According to DFT-r2SCAN, Pd12SnBi3 [P4/mmm] has a theoretical band gap in the presence of spin-orbit coupling of 0.00 eV. At the r2SCAN+U+rVV10 level, Tl2NiI4Br2 [C2/m] shows a theoretical band gap in the presence of spin-orbit coupling of 0.07 eV. At the DFT-r2SCAN level, Nb12PtAu3 [Pmmm] shows a theoretical band gap in the presence of spin-orbit coupling of 0.00 eV. According to DFT-HSE06, a random alloy of Zn0.375Cd0.625Te [P63mc] has a theoretical band gap in the presence of spin-orbit coupling of 1.54 eV and a theoretical band gap bowing parameter of 0.33 eV. According to DFT-r2SCAN, TiV2W2 [P2_1/m] has a theoretical band gap in the presence of spin-orbit coupling of 0.00 eV. According to r2SCAN+U, SnV5(PO4)6 [P1] has a theoretical band gap in the presence of spin-orbit coupling of 0.00 eV. According to DFT-r2SCAN, LuPtIn [P-62m] has a theoretical band gap in the presence of spin-orbit coupling of 0.00 eV. At the r2SCAN+rVV10 level, Rb4La3AcSe8 [R-3m] shows a theoretical band gap in the presence of spin-orbit coupling of 2.48 eV. At the r2SCAN+U level, PbMnOsO6 [P-31c] shows a theoretical band gap in the presence of spin-orbit coupling of 0.00 eV. At the DFT-r2SCAN level, C14 HfAl2 [P6_3/mmc] shows a theoretical band gap in the presence of spin-orbit coupling of 0.00 eV. According to DFT-r2SCAN, YbMgGe [Pnma] has a theoretical band gap in the presence of spin-orbit coupling of 0.00 eV. At the DFT-r2SCAN level, Mg2SnN [R-3m] shows a theoretical band gap in the presence of spin-orbit coupling of 0.00 eV. According to r2SCAN+rVV10, CmSb3S6 [P2_1/m] has a theoretical band gap in the presence of spin-orbit coupling of 1.04 eV. According to DFT-HSE06, Sr3In2Si4 [C2/m] has a theoretical band gap in the presence of spin-orbit coupling of 0.00 eV. According to DFT-r2SCAN, ThCr2Si2-type SrPd2Sb2 has a theoretical band gap in the presence of spin-orbit coupling of 0.00 eV. Measurements on SrPd2Sb2 (I4/mmm) find a band gap of 0 eV (a metal, no gap). According to DFT-HSE06, a random alloy of Hf0.9Ti0.1S3 [P21/m] has a theoretical band gap in the presence of spin-orbit coupling of 1.87 eV, a theoretical lowest direct bandgap of 1.91 eV and a theoretical band gap bowing parameter of 0.37 eV. At the r2SCAN+rVV10 level, Eu4P2I3 [P-3m1] shows a theoretical band gap in the presence of spin-orbit coupling of 0.00 eV. At the DFT-r2SCAN level, AcFeCoSi2 [I-4m2] shows a theoretical band gap in the presence of spin-orbit coupling of 0.00 eV. At the DFT-r2SCAN level, Sc2TaCo5B2 [P4/mbm] shows a theoretical band gap in the presence of spin-orbit coupling of 0.00 eV. At the DFT-r2SCAN level, Ba2Pd6InSn [C2/m] shows a theoretical band gap in the presence of spin-orbit coupling of 0.00 eV.